First-principles data

When TlTc(SO4)2 in R-3 is calculated with r²SCAN shifted to the HSE06 gap, the refractive index at 589 nm (across c) is 1.87 and the refractive index at 589 nm (along c) is 1.82.
When K$_{3}$Pr(PO$_{4}$)$_{2}$ in P2$_{1}$/m is calculated with r2SCAN, the shear modulus is 24.6 GPa, the Young's modulus is 64.5 GPa, the Poisson ratio is 0.31, the density is 3.68 g/cm³, the hydrostatic bulk modulus is 56.0 GPa and the universal anisotropy index is 1.9.
When LaMg$_{6}$Ag$_{4}$ in P-6m2 is calculated with r2SCAN, the states at the Fermi level per eV per atom of its element (La 5d) is 1.73, the states at the Fermi level per eV per atom of its element (La 4f) is 0.10 and the states at the Fermi level per eV per atom of its element (Ag 4d) is 0.036.
When La3Rh2Ge3 in Cmcm is calculated with r2SCAN, the states at the Fermi level is 0.61 per eV per atom.
When LaHBrI in R3m (at 0.5 GPa) is calculated with rVV10, the lowest optical phonon at the zone centre (negative if imaginary) is 80.36 cm⁻¹.
We ran r²SCAN+rVV10 on Cu$_{2}$CdSnTe$_{4}$(001) (I-42m) with an As$_{2}$Te$_{3}$(201) (C2/m) overlayer and found that its work of separation is 0.261 J/m², its shortest distance across is 2.61 Å and its interface dipole is -0.221 eV.
When a neutral vacant Te site in Cu$_{2}$SnTe$_{3}$ in Imm2 (site 2b at 0 0.5 0.22, Te-rich) is calculated with r²SCAN+rVV10, the unrelaxed formation energy is 2.56 eV and the change of net moment is 0.0 μB.
When Sc3In3Sb2Se4 in P-1 is calculated with PBEsol, the density of states within about 0.4 eV of the Fermi level is 0.233 states/eV per atom.
We ran r2SCAN on Mn2SiSe4 in Pnma and found that its rms displacement at 298 K (Mn, a) is 0.122 Å, its rms displacement at 298 K (Mn, b) is 0.124 Å, its rms displacement at 298 K (Mn, c) is 0.120 Å, its rms displacement at 298 K (Si, a) is 0.097 Å, its rms displacement at 298 K (Si, b) is 0.099 Å and its rms displacement at 298 K (Si, c) is 0.084 Å.
We ran r²SCAN+rVV10 on Cu(IO3)2 in P21/m and found that its energy above hull is 0.0 meV/atom, its cohesive energy is 3.14 eV/atom, its density is 5.43 g/cm³ and its formation energy with spin-orbit coupling is -0.442 eV/atom. Experiment gives Cu(IO3)2 (monoclinic) a density of 5.24 g/cm³ and a formation enthalpy of -411 kJ/mol.
We ran r2SCAN on BaSnV2O8 in P-3m1 and found that its lowest optical phonon at the zone centre (negative if imaginary) is -53.35 cm⁻¹.
When Rb2TiCl4Br2 in I4/mmm is calculated with LDA, the lowest optical phonon at the zone centre (negative if imaginary) is 33.20 cm⁻¹.
We ran rVV10 on C$_{4}$H$_{12}$Br$_{6}$O$_{4}$Ta$_{2}$ in P-1 (at 0.5 GPa) and found that its lowest optical phonon at the zone centre (negative if imaginary) is 29.52 cm⁻¹.
When Mg2HgZnSeTe3 in Pmm2 is calculated with B1WC, the calculated band gap is 1.80 eV.
We ran HSE06 on the Th self-interstitial in thorium nitride iodide (ThNI) in P4/nmm and found that its transition level above valence band (+4/+3) is 0.97 eV, its transition level below conduction band (+4/+3) is 2.75 eV, its transition level above valence band (+3/+1) is 2.03 eV and its transition level below conduction band (+3/+1) is 1.68 eV.
When LuTaP$_{2}$ in P6$_{3}$/mmc is calculated with r2SCAN, the bulk modulus is 139 GPa.
When the (10-11) surface plane of MgHfGe$_{3}$O$_{9}$ in R-3 is calculated with r2SCAN, the surface energy is 1.60 J/m2.
When Y$_{5}$Ag$_{4}$Al in P4/mmm is calculated with r2SCAN, the interband ε2 (0.5 eV) is 98, the interband ε2 (0.75 eV) is 54, the interband ε2 (1 eV) is 24, the interband ε2 (1.25 eV) is 14, the interband ε2 (1.5 eV) is 16 and the interband ε2 (2 eV) is 13.
We ran r²SCAN+rVV10 on SrIn$_{2}$Se$_{4}$ in Cccm and found that its nearest neighbours (In–Se) is 2.56 Å and its nearest neighbours (Sr–Se) is 3.23 Å.
When scheelite-type lead molybdenum oxide is calculated with r2SCAN, the volume is 15.0 Å³/atom. Measurements on it find a volume of 14.90 Å³/atom (diffraction).
We ran r2SCAN on Cu2Ag6Zn3Si2 in Pmma and found that its net magnetic moment is 0.00 μB/atom.
When C$_{3}$H$_{4}$FeO$_{5}$ in Pc is calculated with r²SCAN+U+rVV10, the bulk over shear modulus is 2.54, the longitudinal sound speed is 3.97 km/s, the transverse sound speed is 2.02 km/s, the mean sound speed is 2.26 km/s, the Debye temperature is 313 K and the minimum lattice thermal conductivity is 0.97 W/(m K).
We ran r2SCAN on Zn$_{7}$GaAl$_{4}$ in P-3m1 and found that its shear modulus is 27.1 GPa, its Young's modulus is 73.5 GPa, its Poisson ratio is 0.36, its density is 5.78 g/cm³, its hydrostatic bulk modulus is 84.8 GPa and its universal anisotropy index is 4.3.
We ran r2SCAN on La3Rh4Ge4 in Immm and found that its plasma frequency is 2.81 eV, its rms Fermi velocity is 3.52 ×10⁵ m/s, its resistivity times mean free path is 23.4 ×10⁻¹⁶ Ω m², its lowest plasma frequency is 1.87 eV, its highest plasma frequency is 3.30 eV and its resistivity times mean free path along best axis is 16.7 ×10⁻¹⁶ Ω m².
When a P-on-S substitution in sodium metathioborate (NaBS$_{2}$) in R-3c (site 18e at 0.88 0 0.25, in the growth that favours it most) is calculated with r²SCAN with HSE06 band edges, the formation energy with Fermi level at valence band top (charge +1) is 1.78 eV, the formation energy with Fermi level at valence band top (charge 0) is 2.15 eV and the formation energy with Fermi level at valence band top (charge -1) is 3.24 eV.
We ran r2SCAN on La$_{2}$Pt$_{4}$AuSn$_{3}$ in P-4m2 and found that its states at Fermi level with spin-orbit coupling is 0.50 per eV per atom.
We ran r2SCAN on Th2Co in C2/m and found that its interband ε2 (0.5 eV) is 140, its interband ε2 (0.75 eV) is 85, its interband ε2 (1 eV) is 53, its interband ε2 (1.25 eV) is 45, its interband ε2 (1.5 eV) is 39 and its interband ε2 (2 eV) is 30.
When BiSbSe2Te in P3m1 is calculated with LDA, the mean electron effective mass is 0.26 m_e.
When P on Se's site next to a vacancy of W in 2H-WSe2 in P63/mmc is calculated with HSE06 (remark: P_Se–v_W(+1) can rearrange into a lower defect; P_Se–v_W(0) can rearrange into a lower defect; P_Se–v_W can rearrange into a lower defect), the transition level above valence band (+1/0) is 0.02 eV and the transition level below conduction band (+1/0) is 1.43 eV.
When SrAlRuO$_{6}$ in P312 (at 300 K) is calculated with r2SCAN, the lattice thermal conductivity (a) is 3.7 W/(m K), the lattice thermal conductivity (b) is 3.7 W/(m K) and the lattice thermal conductivity (c) is 2.3 W/(m K).
We ran rVV10 on HfZr2S2Se2Te2 in Cm (-1.2% biaxial strain in the (001) plane) and found that its lowest optical phonon at the zone centre (negative if imaginary) is 48.17 cm⁻¹.
When the (211) surface plane of TiGe$_{2}$O$_{6}$ in P4$_{2}$/mnm is calculated with r²SCAN+rVV10, the surface energy is 1.29 J/m2.